Simulation summary

With r2SCAN with hybrid band edges, we obtain for amorphous La0.6Al0.4O1.5 on 4H-SiC (remark: a learned potential made the glass) a hole barrier of 2.247 eV.
Calculations on Sr2Ag3ZnSn4 (P-4m2) with r²SCAN yield a resistivity times mean free path along worst axis of 34.6 ×10⁻¹⁶ Ω m².
Calculations on Hf3PtSe8 (P1) (-3% biaxial strain in the (001) plane) with HSE06+D3 (remark: doubtful: two programs disagree under rev-vdW-DF2) yield a lattice constant c of 11.80 Å and a strain normal to the (001) plane of 2.198 %.
Calculations on BeGe3O7 (Cmcm) with r²SCAN yield a density of 5.24 g/cm³, an energy above competing phases of 182 meV/atom and a cohesive energy of 5.06 eV/atom.
With r2SCAN+rVV10, we obtain for Sm4InS2 (Cmcm) (remark: 4f moments left out; the magnetic order is undecided) a largest atomic moment of 0.09 μB, a magnetisation of 0.05 T and a size of the spin polarisation at Fermi level of 19 %.
With r2SCAN with spin–orbit coupling, we obtain for Zr5VRu4 (P4/mmm) a magnetic anisotropy constant of 0.080 MJ/m³ and a magnetic anisotropy energy of 0.088 meV per magnetic atom.
Calculations on Zn4MnTe5 (Cm) with r2SCAN+rVV10 yield a mean Bader charge (Zn) of 0.60 e, a mean Bader charge (Mn) of 0.96 e and a mean Bader charge (Te) of -0.67 e.
With optB86b-vdW, we obtain for NbRu3Si2 (P4/mmm) a theoretical band gap of 0.00 eV.
With r2SCAN+U, we obtain for InV(PO4)2 (C2/m) a mean Bader charge (In) of 2.11 e, a mean Bader charge (V) of 2.05 e, a mean Bader charge (P) of 3.89 e and a mean Bader charge (O) of -1.49 e.
With r²SCAN, we obtain for RbHB2P2O9 (P2_1/c) an electron density of states mass of 0.55 m_e, an effective density of conduction states at 300 K of 1e+19 per cm³, a distance to the next conduction band of 0.84 eV, a hole mass of 24 m_e, a hole density of states mass of 19 m_e and an effective density of valence states at 300 K of 2e+21 per cm³.
With r2SCAN+U+rVV10, we obtain for Tl2CdMnBr6 (R-3) a volume of 30.0 Å³/atom.
With r2SCAN+rVV10, we obtain for Ca3Bi2F (Pnma) a plasma frequency of 3.37 eV, a rms Fermi velocity of 9.07 ×10⁵ m/s, a resistivity times mean free path of 40.1 ×10⁻¹⁶ Ω m², a lowest plasma frequency of 0.15 eV, a highest plasma frequency of 5.82 eV and a resistivity times mean free path along best axis of 13.4 ×10⁻¹⁶ Ω m².
Calculations on ThNiSiH (P3m1) with r²SCAN yield an electrons per atom (filled shells, Si 3p) of 3.0, a band centre from the Fermi level (filled shells, Si 3p) of -2.28 eV, an electrons per atom (filled shells, H 1s) of 1.0 and a band centre from the Fermi level (filled shells, H 1s) of -5.59 eV.
Calculations on TiPdAl (P6_3/mmc) with RPA@r2SCAN yield a formation energy of -0.69 eV/atom.
Calculations on BaAu3Sn (I4mm) with r²SCAN yield a states at Fermi level with spin-orbit coupling of 0.44 per eV per atom.
Calculations on Sc5Sb (Cmmm) with r²SCAN yield a field gradient Vzz (Sb) of 3.66 ×10²¹ V/m², a field gradient's asymmetry (Sb) of 0.06, a quadrupole coupling size (Sb) of 48.0 MHz and a highest NQR line (Sb) of 14.4 MHz.
With r²SCAN, we obtain for NaEr(SO4)2 (P21/m) a highest phonon frequency of 1315 cm-1, a highest longitudinal phonon frequency at gamma of 1315 cm-1, a mean phonon frequency of 485 cm-1, a Debye temperature of the mean phonon frequency of 930 K, a widest phonon gap of 301 cm-1 and a zero point energy of 90.2 meV/atom.
Calculations on LaPuBr6 (R-3) with r2SCAN+rVV10 yield a formation energy of -2.03 eV/atom.
With r²SCAN, we obtain for Pd3Au2Zn2 (C2/m) an elastic constant (C44) of 52.1 GPa, an elastic constant (C55) of 28.0 GPa, an elastic constant (C66) of 66.9 GPa, an elastic constant (C15) of -6.6 GPa, an elastic constant (C25) of 5.0 GPa and an elastic constant (C35) of 14.4 GPa.
Calculations on a missing P atom (v_{P}) in Sr2GaSiP (P2_1/m) (in the growth that favours it most) with r2SCAN+rVV10 with HSE06 band edges (remark: further charges may be stable) yield a formation energy with Fermi level in mid gap of 0.13 eV.
Calculations on the (210) facet of Sc2FeRh5B2 (P4/mbm) (top layer Sc, then FeRh (out of FeRh3) and Sc) with r²SCAN yield a work function of 4.00 eV.
With vdW-DF-cx, we obtain for BaSrCaFeO6 (F-43m) a density of states within about 0.2 eV of the Fermi level of 0.379 states/eV per atom, a spin polarisation near the Fermi level of -91.37 % and a largest spin moment on one atom of 2.242 μB.
With r2SCAN+rVV10, we obtain for LaTe(100) on top of Pb2OClF(010) (remark: this method failed a lab check: work of separation) a work of separation of 0.504 J/m².
Calculations on AgPSe4 (P-1) with HSE yield a theoretical least direct gap of 1.13 eV and a theoretical band gap with spin-orbit coupling of 1.03 eV.
Calculations on La2O2Se (P-3m1) (at 0.5 GPa) with r²SCAN yield a volume of 20.6 Å³/atom. In experiments on La2O2Se (P-3m1) at ambient pressure, the volume is 20.44 Å³/atom (diffraction).
With r2SCAN+rVV10, we obtain for Rb3Ca2NpS6 (C2/m) an electron effective mass of 4.40 m_e.
Calculations on Ag3PdF8 (R-3m) with r²SCAN yield a bulk modulus of 70 GPa.
Calculations on a missing P atom (v_{P}) in GaP with r²SCAN (remark: v_P(-3) can rearrange into a lower defect; v_P can rearrange into a lower defect; a lower state of v_P(-3) may be missing) yield a transition level above valence band (-1/-3) of 1.74 eV.
With r2SCAN+rVV10, we obtain for Pt(NO3)2 (P2_1/c) (at 300 K) an isochoric heat capacity of 2.10 MJ/(m³ K).
With PBEsol+DMFT, we obtain for Co3Nb2O8 (P-1) a largest lasting moment of a d shell in the paramagnet of 2.843 μB and a largest instantaneous moment of a d shell of 2.875 μB.
With r²SCAN, we obtain for CdFePa2O8 (I-4) a nearest neighbours (Fe–O) of 1.81 Å, a nearest neighbours (Pa–O) of 2.14 Å and a nearest neighbours (Cd–O) of 2.18 Å.
Calculations on CoAu5 (P4/mmm) (-0.75% biaxial strain in the (001) plane) with PBEsol+DMFT yield a largest lasting moment of a d shell in the paramagnet of 1.740 μB and a largest instantaneous moment of a d shell of 1.910 μB.